{"compound": "Pd2InGa", "space_group": "P21", "method": "DFT (r2SCAN)", "σ_abs/V for a small spherical nanoparticle in water at λ = 400–700 nm [μm²/μm³]": 16, "σ_abs/V for a small spherical nanoparticle in water at λ = 700–1350 nm [μm²/μm³]": 5.4}
{"compound": "TbNiC2", "space_group": "Amm2", "method": "DFT (r2SCAN)", "11 component of the elastic stiffness tensor in Voigt notation [GPa]": 225, "12 component of the elastic stiffness tensor in Voigt notation [GPa]": 72.6, "13 component of the elastic stiffness tensor in Voigt notation [GPa]": 85.1, "22 component of the elastic stiffness tensor in Voigt notation [GPa]": 398, "23 component of the elastic stiffness tensor in Voigt notation [GPa]": 160, "33 component of the elastic stiffness tensor in Voigt notation [GPa]": 338}
{"compound": "monoclinic Gd₂W₄O₁₅", "space_group": "No. 14", "method": "DFT (r2SCAN)", "rms displacement of Gd along the a axis at 298 K [Å]": 0.082, "u_rms(Gd) along b at 298 K [Å]": 0.079, "√⟨u_c²⟩ of Gd at 298 K [Å]": 0.086, "rms displacement of W along the a axis at 298 K [Å]": 0.087, "u_rms(W) along b at 298 K [Å]": 0.086, "√⟨u_c²⟩ of W at 298 K [Å]": 0.089}
{"compound": "orthorhombic HfZrCr₄", "space_group": "No. 22", "method": "DFT (r2SCAN)", "5d-projected local density of states at the Fermi level per eV per hafnium atom": 0.48, "4d-projected local density of states at the Fermi level per eV per zirconium atom": 0.45, "3d-projected local density of states at the Fermi level per eV per chromium atom": 0.38}
{"compound": "Cs2InBiI6", "space_group": "Fm-3m", "system": "-1.5% biaxial strain in the (111) plane", "method": "DFT (PBEsol)", "strain energy Es [meV per atom]": 1.033, "mean biaxial stress (tension positive) [GPa]": -0.214}
{"compound": "monoclinic Ba₂LaTaO₆", "space_group": "No. 14", "method": "DFT (r2SCAN)", "high-frequency dielectric constant ε∞": 4.31, "ε_ionic": 34.1, "refraction index": 2.08, "birefringence": 0.018, "optical reflectivity at photon energies below Eg": 0.122, "optical polarizability [Å³ per formula unit]": 20.3}
{"compound": "ZnInGaS4", "space_group": "I-4", "system": "at 300 K", "method": "DFT (r2SCAN)", "50% quantile of the κL-weighted phonon frequency distribution [cm-1]": 43, "90% quantile of the κL-weighted phonon frequency distribution [cm-1]": 71}
{"compound": "stillwellite-type BaBAsO₅", "method": "DFT (r2SCAN)", "axial strain εa (%) at a volume strain of 1%": 0.39, "linear strain along c (%) per 1% increase in volume": 0.23}
{"compound": "a-IGTO (Ga:In:Sn = 50:27:23)", "method": "r2SCAN+rVV10", "remark": "a learned potential made the glass; this method failed its lab check; its conductivities tend to be low", "kAF (T = 600 K) [W/m-K]": 0.956}
{"compound": "Mg2Zn", "space_group": "I4/mcm", "method": "DFT (r2SCAN)", "3d-projected local density of states at the Fermi level per eV per zinc atom": 0.006}
{"compound": "Ni2PtS6", "space_group": "C2/m", "method": "r2SCAN+rVV10", "vib. free energy (50 K) [meV per atom]": 48, "vib. free energy (100 K) [meV per atom]": 46, "vib. free energy (200 K) [meV per atom]": 35, "vib. free energy (298 K) [meV per atom]": 15, "vib. free energy (600 K) [meV per atom]": -86, "vib. free energy (1000 K) [meV per atom]": -279}
{"compound": "orthorhombic Na₂PbI₄", "space_group": "No. 65", "system": "H interstitial defect (Hᵢ), at the chemical potential limit most favorable to the defect", "method": "r2SCAN+rVV10 with HSE06 band edges", "remark": "further charges may be stable", "formation energy with the Fermi level at midgap [eV]": 2.15}
{"compound": "trigonal InPbIO₆", "space_group": "No. 149", "method": "MACE-MPA-0 (machine-learned potential)", "K0 [GPa]": 72}
{"compound": "triclinic C₁₀H₁₆BrN₂O₂S₄Sb", "space_group": "No. 2", "method": "r2SCAN+rVV10", "atomic volume [A^3/atom]": 11.6}
{"compound": "orthorhombic Ta₃Ru", "space_group": "No. 71", "method": "PET-MAD-S 1.6 (machine-learned potential)", "formation energy [eV per atom]": -0.23}
{"compound": "orthorhombic Ac₂HPO₂", "space_group": "No. 57", "method": "r2SCAN+D4", "formation energy [eV per atom]": -2.49}
{"compound": "rhombohedral ScZrC₂", "space_group": "No. 166", "system": "spin-orbit: if heavy", "method": "r2SCAN with the coupling to phonons", "r2SCAN electronic specific heat coefficient γ, including any spin-orbit correction [mJ/(mol K²)]": 6.48}
{"compound": "orthorhombic MgPtGa₄", "space_group": "No. 63", "method": "DFT (r2SCAN)", "dip position in the reflection spectrum [nm]": 660, "R_min at the reflectivity dip [%]": 66}
{"compound": "hexagonal MgTi₄N₂S", "space_group": "No. 187", "method": "DFT (r2SCAN)", "elastic shear modulus [GPa]": 93.6, "tensile modulus [GPa]": 228, "Poisson ratio (ν)": 0.22, "mass per unit volume [g/cc]": 4.27, "bulk modulus of elasticity [GPa]": 135, "universal anisotropy index A^U": 0.02}
{"compound": "VS", "space_group": "Cmcm", "method": "DFT (r2SCAN)", "n(V 3d) per atom summed over filled states": 3.8, "vanadium 3d band centre (filled states only, valence band top at zero) [eV]": -1.59, "n(S 3p) per atom summed over filled states": 4.8, "sulfur 3p band centre (filled states only, valence band top at zero) [eV]": -4.56}
{"compound": "Al5Ga3P4As4", "space_group": "P1", "system": "-4.5% uniaxial strain along [100]", "method": "DFT (PBEsol)", "first-shell As bond distance (max.) [Å]": 3.322, "average transverse strain [%]": 3.702}
{"compound": "Pt7SnSi2", "space_group": "I4/mmm", "method": "DFT (r2SCAN)", "σ_abs/V for a small spherical nanoparticle in water at λ = 400–700 nm [μm²/μm³]": 14, "σ_abs/V for a small spherical nanoparticle in water at λ = 700–1350 nm [μm²/μm³]": 4.5}
{"compound": "Y3Ga5O12", "space_group": "Ia-3d", "method": "PBE+D3", "theoretical min. direct gap [eV]": 3.51, "expt.": "optical gap 5.5 eV (295 K, absorption onset)"}
{"compound": "monoclinic Co₂Te₃Se", "space_group": "No. 12", "method": "r2SCAN+rVV10", "imaginary part of the dielectric constant due to interband transitions at 0.5 eV": 35, "imaginary part of the dielectric constant due to interband transitions at 0.75 eV": 28, "imaginary part of the dielectric constant due to interband transitions at 1 eV": 26, "imaginary part of the dielectric constant due to interband transitions at 1.25 eV": 23, "imaginary part of the dielectric constant due to interband transitions at 1.5 eV": 18, "imaginary part of the dielectric constant due to interband transitions at 2 eV": 19}
{"compound": "orthorhombic yttrium orthovanadate", "space_group": "No. 63", "system": "Zr replacing Y (Zr_Y)", "method": "r2SCAN with HSE06 band edges", "remark": "further charges may be stable", "zero-phonon transition energy for hole capture by the q = 0 defect [eV]": 3.73, "relaxation energy E_rel (hole capture, initial charge 0) [eV]": 1.04, "average vibrational quantum for hole capture by a center of charge 0 [meV]": 91, "lower-bound estimate of the Huang–Rhys parameter S for hole trapping in charge state 0": 11.5, "classical NMP hole-capture barrier (initial charge state 0) [eV]": 1.73, "peak emission energy Eem for hole capture at charge 0 (if radiative) [eV]": 2.69}
{"compound": "AuTi2S4", "space_group": "Fd-3m", "method": "DFT (r2SCAN)", "Bader partial charge averaged over Au sites [e]": 0.29, "Bader partial charge averaged over Ti sites [e]": 1.80, "Bader partial charge averaged over S sites [e]": -0.97}
{"compound": "monoclinic Ag₃Sc(PO₄)₂", "space_group": "No. 12", "method": "DFT (r2SCAN)", "energy above the convex hull [meV per atom]": 17, "atomization energy per atom [eV per atom]": 5.05, "mass per unit volume [g/cc]": 5.24}
{"compound": "RhPt6Cu2", "space_group": "P42/mnm", "method": "DFT (r2SCAN)", "reflectivity at 450 nm [%]": 69, "reflectivity at 550 nm [%]": 73, "reflectivity at 633 nm [%]": 75, "reflectivity at 650 nm [%]": 75}
{"compound": "orthorhombic Sr₂MgSbAs", "space_group": "No. 36", "method": "r2SCAN + spin-orbit coupling", "thermopower S (undoped, a direction, 600 K) [μV K⁻¹]": -349, "thermopower S (undoped, a direction, 900 K) [μV K⁻¹]": -257, "undoped b-axis Seebeck coefficient at 600 K [μV K⁻¹]": -162, "undoped b-axis Seebeck coefficient at 900 K [μV K⁻¹]": -45, "Sc (undoped, 600 K) [μV K⁻¹]": -350, "Sc (undoped, 900 K) [μV K⁻¹]": -304}
{"compound": "orthorhombic samarium tritelluride", "space_group": "No. 63", "method": "r2SCAN+rVV10", "σ_abs/V for a small spherical nanoparticle in water at λ = 400–700 nm [μm²/μm³]": 23, "σ_abs/V for a small spherical nanoparticle in water at λ = 700–1350 nm [μm²/μm³]": 2.0}
{"compound": "trigonal Cs₂RbI₃", "space_group": "No. 164", "method": "r2SCAN+rVV10", "Rb–I nearest-neighbor distance [Å]": 3.68, "Cs–I nearest-neighbor distance [Å]": 3.82}
{"compound": "C4H12F4O2Se2Sn2", "space_group": "P-1", "system": "at 1 GPa", "method": "r2SCAN+D3(BJ)-ATM", "hole effective mass (harmonic mean over directions) [m_e]": 2.065}